{"formula": "Hf2FeCoRh2Al2", "sg": "#115", "xc": "r2SCAN meta-GGA", "total magnetic moment per atom [Bohr magnetons per atom]": 0.00}
{"formula": "CsBeF3", "sg": "#62", "xc": "r2SCAN meta-GGA", "Be quadrupolar coupling magnitude [MHz]": 0.460, "highest nuclear quadrupole resonance frequency of beryllium [MHz]": 0.246}
{"formula": "Sc3CuN", "sg": "#74", "xc": "r2SCAN meta-GGA", "elastic tensor component C44 [GPa]": 61.1, "elastic tensor component C55 [GPa]": 64.8, "elastic tensor component C66 [GPa]": 80.5}
{"formula": "La2Ag3InGa4", "sg": "#115", "xc": "r2SCAN meta-GGA", "In quadrupolar coupling magnitude [MHz]": 131, "highest nuclear quadrupole resonance frequency of indium [MHz]": 21.8}
{"formula": "Rb2YGaBr6", "sg": "R-3", "xc": "HSE06 hybrid DFT", "wavenumber of the lowest-lying optical phonon at the Brillouin zone centre (negative if imaginary) [cm⁻¹]": 16.75}
{"formula": "ZrP2", "sg": "Pnma", "xc": "r2SCAN meta-GGA", "N(E_F) [per eV per atom]": 0.13}
{"formula": "LaPdAu", "sg": "#189", "xc": "r2SCAN meta-GGA", "ρλ along the worst axis [×10⁻¹⁶ Ω m²]": 26.8}
{"formula": "RbNaCeCl6", "sg": "P-31c", "xc": "HSE06 hybrid DFT", "calculated minimum direct band gap [eV]": 3.33, "calculated band gap including spin-orbit coupling [eV]": 3.24}
{"formula": "Nb3Si2", "sg": "#127", "case": "-0.8% (100) biaxial strain", "xc": "LAK", "DOS within ~0.2 eV of E_F [states/eV per atom]": 0.608}
{"formula": "Ca2NiTa2O8", "sg": "#15", "xc": "r2SCAN+U", "c-axis electron effective mass [m_e]": 2.1, "electron effective mass m_e* along the b direction [m_e]": 2.9}
{"formula": "La2AgAu3In4", "sg": "#115", "xc": "r2SCAN meta-GGA", "reflectance at a wavelength of 450 nm [%]": 45, "reflectance at a wavelength of 550 nm [%]": 51, "reflectance at a wavelength of 633 nm [%]": 59, "reflectance at a wavelength of 650 nm [%]": 59}
{"formula": "C4H14Br2N2O", "sg": "#15", "xc": "r2SCAN+rVV10", "calculated band gap E_g [eV]": 5.25}
{"formula": "K3Cu3Nb2S8", "sg": "#15", "xc": "HSE06 hybrid DFT", "calculated minimum direct band gap [eV]": 3.01, "calculated band gap including spin-orbit coupling [eV]": 2.85}
{"formula": "Sr3LaSe4", "sg": "#65", "xc": "r2SCAN+rVV10", "remark": "metallic, and in good metals electrons carry most of the heat", "B/G": 1.62, "longitudinal speed of sound [km s⁻¹]": 4.40, "transverse sound velocity [km s⁻¹]": 2.56, "Debye-averaged speed of sound [km s⁻¹]": 2.84, "Debye temperature θ_D [K]": 273, "κ_ph,min [W m-1 K-1]": 0.55}
{"formula": "K3DyV2O8", "sg": "#164", "xc": "r2SCAN meta-GGA", "minimum optical vibrational frequency [cm⁻¹]": 27, "wavenumber span over which the real part of the dielectric function ε_1 is negative, within 770 to 1250 cm⁻¹ [cm⁻¹]": 46.4}
{"formula": "pyrite-type osmium ditelluride", "xc": "vdW-DF2", "E_f [eV per atom]": 0.07}
{"formula": "AgIn2AsS2", "sg": "#119", "xc": "PET-MAD-S 1.6 (machine-learned potential)", "wavenumber of the lowest-lying optical phonon at the Brillouin zone centre (negative if imaginary) [cm⁻¹]": 33.38, "orientation-averaged phonon thermal conductivity at room temperature [W m-1 K-1]": 1.059, "300 K lattice thermal conductivity (LTC) transverse to the c axis [W m-1 K-1]": 1.379, "orientation-averaged phonon thermal conductivity at room temperature for isotopically pure material [W m-1 K-1]": 1.060}
{"formula": "HfZr3N4", "sg": "#164", "xc": "revTPSS", "crystal density [g/cc]": 8.85, "DOS at E_F [per eV per atom]": 0.10}
{"formula": "GaAl3As3Bi", "sg": "R3m", "xc": "GFN1-xTB (tight binding)", "K_0 [GPa]": 48}
{"formula": "MnIn2HfO6", "sg": "#146", "xc": "r2SCAN+U", "calculated band gap E_g [eV]": 1.74}
{"formula": "nickel bismuthide (NiBi)", "sg": "#63", "case": "(100) face, d_slab = 3.7 Å", "xc": "GGA-PBEsol", "surface energy [J m-2]": 0.67}
{"formula": "K3LiPb2O6", "sg": "#12", "xc": "r2SCAN meta-GGA", "principal component of the electric field gradient at the lithium site [×10²¹ V/m²]": 0.072, "lithium electric field gradient (EFG) asymmetry parameter": 0.60, "Li quadrupolar coupling magnitude [MHz]": 0.070, "highest nuclear quadrupole resonance frequency of lithium [MHz]": 0.037, "principal component of the electric field gradient at the lead site [×10²¹ V/m²]": 9.85, "lead electric field gradient (EFG) asymmetry parameter": 0.12}
{"formula": "Zr2Rh5ZnB2", "sg": "#127", "xc": "r2SCAN meta-GGA", "G [GPa]": 99, "elastic modulus [GPa]": 257}
{"formula": "Ge0.1Te0.6Se0.3 glass", "xc": "r2SCAN+rVV10", "remark": "a learned potential made the glass", "volumetric mass density [g/cc]": 5.18}
{"formula": "Pd2TiIn", "sg": "#225", "xc": "r2SCAN meta-GGA", "E_f [eV per atom]": -0.62}
{"formula": "MgZnTeSe", "sg": "R3m", "case": "(10-14) surface", "xc": "r2SCAN+rVV10", "surface energy [J m-2]": 0.68}
{"formula": "Sn6H16O4P2", "sg": "#2", "case": "+1.5% (100) biaxial strain, out-of-plane dimension fixed", "xc": "TM", "calculated band gap E_g [eV]": 2.69}
{"formula": "LaMgMnSi2", "sg": "#119", "xc": "r2SCAN meta-GGA", "mean La Bader volume [Å3]": 22.7, "mean Mg Bader volume [Å3]": 5.9, "mean Mn Bader volume [Å3]": 16.9, "mean Si Bader volume [Å3]": 27.1}
{"formula": "molybdenum diarsenide (MoAs2)", "sg": "#187", "measured": "MoAs2 (C2): volume = 16.77 Å³/atom (diffraction)", "xc": "TM", "mean atomic volume [Å3/atom]": 18.5}
{"formula": "Cs(NH3)NH2", "sg": "#62", "xc": "r2SCAN meta-GGA", "principal component of the electric field gradient at the cesium site [×10²¹ V/m²]": -5.03, "cesium electric field gradient (EFG) asymmetry parameter": 0.79, "Cs quadrupolar coupling magnitude [MHz]": 0.417, "highest nuclear quadrupole resonance frequency of cesium [MHz]": 0.083}
{"formula": "Ta3In", "sg": "#123", "xc": "r2SCAN meta-GGA", "remark": "metallic, and in good metals electrons carry most of the heat", "electronic thermal conductivity from the Wiedemann–Franz law at room temperature [W m-1 K-1]": 26, "B/G": 2.07, "longitudinal speed of sound [km s⁻¹]": 4.37, "transverse sound velocity [km s⁻¹]": 2.37, "Debye-averaged speed of sound [km s⁻¹]": 2.64, "Debye temperature θ_D [K]": 296, "κ_ph,min [W m-1 K-1]": 0.72}
{"formula": "Sr11Al4Sn3", "sg": "#225", "xc": "r2SCAN meta-GGA", "log-log slope of magnetic moment versus volume": 0.24, "inverse volume compressibility [GPa]": 29.3}